Calculated properties

According to DFT (r2SCAN), La6CoRhIr2 (R3, rhombohedral) has an interband ε2 (0.5 eV) of 48, an interband ε2 (0.75 eV) of 34, an interband ε2 (1 eV) of 32, an interband ε2 (1.25 eV) of 27, an interband ε2 (1.5 eV) of 24 and an interband ε2 (2 eV) of 17.

At the DFT (r2SCAN) level, MgUB2O7 (Pbcm, orthorhombic) shows a bulk over shear modulus of 2.59, a longitudinal sound speed of 5.58 km/s, a transverse sound speed of 2.82 km/s, a mean sound speed of 3.16 km/s, a Debye temperature of 401 K and a minimum lattice thermal conductivity of 1.1 W/(m K).

At the r2SCAN+rVV10 level, BeAl2O4 (100) with an Ir (111) overlayer (remark: this method failed a lab check: a work of adhesion's change between two substrates) shows a work of separation of 1.50 J/m², a work of adhesion (at most twice the metal's surface energy) of 1.50 J/m² and a contact angle of 119 degrees.

At the DFT (r2SCAN) level, K3NaNp2O6 (C2/m, monoclinic) shows a largest atomic moment of 2.62 μB and a magnetisation of 0.00 T.

According to r2SCAN+U, Bi2NpO6 (Pnnm, orthorhombic) has an electrons per atom (filled shells, Bi 6s) of 1.8, a band centre from the valence band top (filled shells, Bi 6s) of -7.99 eV, an electrons per atom (filled shells, Bi 6p) of 1.3, a band centre from the valence band top (filled shells, Bi 6p) of -3.51 eV, an electrons per atom (filled shells, Np 6d) of 1.7 and a band centre from the valence band top (filled shells, Np 6d) of -3.66 eV.

According to DFT (r2SCAN), Al3BC3 (P63cm, hexagonal) (absolute temperature 600 K) has a lattice thermal conductivity (a) of 26 W/(m K), a lattice thermal conductivity (b) of 26 W/(m K) and a lattice thermal conductivity (c) of 6.8 W/(m K).

At the DFT (r2SCAN) level, Co6Ni8Pt (R-3) shows a states at Fermi level with spin-orbit coupling of 1.01 per eV per atom and a cohesive energy with spin-orbit coupling of 4.63 eV/atom.

According to PBEsol+DMFT, the (100) surface of Cs2MoOCl5 (I4mm) (3.6 Å film) has a largest lasting moment of a d shell in the paramagnet of 0.944 μB and a largest instantaneous moment of a d shell of 1.734 μB.

At the DFT (r2SCAN) level, Ga3O3(AsO4) (R3m) shows a hole mass (in the ab plane) of 5.2 m_e and a hole mass (along c) of 6.7 m_e.

According to r2SCAN+rVV10, the Ba3P2O8 (01-15) [R-3m]/AlGa3N4 (010) [Cm] [wurtzite (11-20)] interface has a work of separation of 0.952 J/m², a shortest distance across of 1.82 Å and an interface dipole of -1.22 eV.

At the DFT-PBEsol level, HgRh2O4 (Fd-3m, cubic) shows a lowest optical phonon at the zone centre (negative if imaginary) of 73.92 cm⁻¹, a mean lattice thermal conductivity at 300 K of 7.926 W/(m K) and a mean lattice thermal conductivity at 300 K with a single isotope of each element of 7.937 W/(m K).

At the DFT (r2SCAN) level, InAl3N2As2 (P3m1, trigonal) shows a volume of 17.4 Å³ per atom.

At the DFT (r2SCAN) level, T2-phase Nb5GeB2 shows an interband ε2 (0.5 eV) of 43, an interband ε2 (0.75 eV) of 43, an interband ε2 (1 eV) of 41, an interband ε2 (1.25 eV) of 33, an interband ε2 (1.5 eV) of 28 and an interband ε2 (2 eV) of 22.

According to r2SCAN + spin-orbit coupling, holes in MgCd4Te5 (R3m) has a Seebeck coefficient at 300 K (doping 1e+18 per cm³) of 431 μV/K, a Seebeck coefficient at 300 K (doping 1e+19 per cm³) of 242 μV/K and a Seebeck coefficient at 300 K (doping 1e+20 per cm³) of 93 μV/K.

According to DFT (r2SCAN), Th6Cd23 (Fm-3m) has a states at the Fermi level per eV per atom of its element (Th 6d) of 0.98, a states at the Fermi level per eV per atom of its element (Th 5f) of 0.27 and a states at the Fermi level per eV per atom of its element (Cd 4d) of 0.007.

At the DFT (r2SCAN) level, Sc4CoRhCu2 (R-3m, rhombohedral) shows a states at the Fermi level per eV per atom of its element (Sc 3d) of 0.65, a states at the Fermi level per eV per atom of its element (Co 3d) of 0.34, a states at the Fermi level per eV per atom of its element (Rh 4d) of 0.18 and a states at the Fermi level per eV per atom of its element (Cu 3d) of 0.14.

At the DFT (r2SCAN) level, Co3NiB4 (Pm, monoclinic) shows a field gradient Vzz (Ni) of 1.07 ×10²¹ V/m², a field gradient's asymmetry (Ni) of 0.29, a quadrupole coupling size (Ni) of 4.19 MHz and a highest NQR line (Ni) of 2.12 MHz.

According to DFT (r2SCAN), Ni2Pt2Cu (Immm) has a states at Fermi level with spin-orbit coupling of 0.87 per eV per atom and a cohesive energy with spin-orbit coupling of 4.76 eV/atom.

According to DFT (r2SCAN), K3In(IO3)6 (P-1, triclinic) has a field gradient Vzz (In) of 4.10 ×10²¹ V/m², a field gradient's asymmetry (In) of 0.82, a quadrupole coupling size (In) of 76.5 MHz and a highest NQR line (In) of 12.0 MHz.

At the DFT (r2SCAN) level, AlSi4C4N(010) (Pmn21, orthorhombic) shows a surface energy of 2.41 J/m².

At the DFT (r2SCAN) level, Ti2InN MAX phase shows a mean linear thermal expansion (100 K) of 4.5 ppm/K, a mean linear thermal expansion (200 K) of 7.7 ppm/K, a mean linear thermal expansion (300 K) of 9.1 ppm/K, a mean linear thermal expansion (400 K) of 9.8 ppm/K, a mean linear thermal expansion (500 K) of 10.2 ppm/K and a mean linear thermal expansion (700 K) of 10.7 ppm/K.

According to hybrid DFT (HSE06), HfSn3S8 (R-3m, rhombohedral) (at the lattice parameters of TiSn3S8) has a calculated band gap of 1.61 eV.

According to DFT (LDA), In3PAsSb (Pm, monoclinic) ((001) in-plane biaxial strain of -1%) has a volume of 28.3 Å³ per atom.

According to DFT (r2SCAN), Y4AuTe (Pnma, orthorhombic) has a volume of 27.5 Å³ per atom.

According to DFT (r2SCAN), a substitutional Sn impurity at the In site in Mg2TiRh4In (P4/mmm, tetragonal) (substituted fraction x = 1/4) has a lattice constant a of 4.367 Å, a lattice constant c of 6.296 Å, a mean distance from the doped site to its 14 nearest neighbours of 2.887 Å and a change in volume per atom of -0.061 %.

According to DFT (r2SCAN), La6Mg5Ga (Cmmm) (remark: metallic, and in good metals electrons carry most of the heat) has a bulk over shear modulus of 1.73, a longitudinal sound speed of 3.74 km/s, a transverse sound speed of 2.13 km/s, a mean sound speed of 2.37 km/s, a Debye temperature of 226 K and a minimum lattice thermal conductivity of 0.46 W/(m K).

At the r2SCAN + spin-orbit coupling level, conduction-band electrons in LaB2C2 (P4/mbm, tetragonal) (remark: The undoped crystal's own electrons and holes change the coefficient by 10 μV/K or more up to 10²¹ per cm³ at 300 K, up to 10²¹ at 600 K and up to 10²¹ at 900 K, and the second set's often at heavier doping and lower temperature too. Those values hang on the overlap, and on giving electrons and holes the same relaxation time. r2SCAN can close a real gap) shows a Seebeck coefficient at 900 K (doping 1e+18 per cm³) of -11 μV/K, a Seebeck coefficient at 900 K (doping 1e+19 per cm³) of -11 μV/K, a Seebeck coefficient at 900 K (doping 1e+20 per cm³) of -11 μV/K and a Seebeck coefficient at 900 K (doping 1e+21 per cm³) of -11 μV/K.

At the G0W0+BSE level, Cs3TlF4 (R3m, rhombohedral) ((0001) in-plane biaxial strain of -2%) shows a binding energy of the lowest direct exciton of 1.551 eV, an energy of the lowest bright exciton of 5.707 eV and a refractive index at 589 nm with excitons of 1.673.

At the DFT (r2SCAN) level, ZnIrSbO6 (P42nm, tetragonal) shows a vibrational free energy (50 K) of 72 meV/atom, a vibrational free energy (100 K) of 70 meV/atom, a vibrational free energy (200 K) of 63 meV/atom, a vibrational free energy (298 K) of 48 meV/atom, a vibrational free energy (600 K) of -32 meV/atom and a vibrational free energy (1000 K) of -193 meV/atom.

According to DFT (r2SCAN), As2O5 (P212121, orthorhombic) has a rms displacement along one axis at 0 K (As) of 0.033 Å and a rms displacement along one axis at 0 K (O) of 0.056 Å.

According to DFT (r2SCAN), WMo2TiSe8 (P3m1, trigonal) (+3.6% axial strain in the [11-20] direction) has a density of states within about 0.4 eV of the Fermi level of 0.148 states/eV per atom.

As measured, MgGeO3 (Pbca) has an optical gap of 5.68 eV (polycrystal, 295 K, diffuse reflectance). According to r2SCAN + spin-orbit coupling, CaIrO3-type MgGeO3 has a r2SCAN gap with the coupling of 3.68 eV.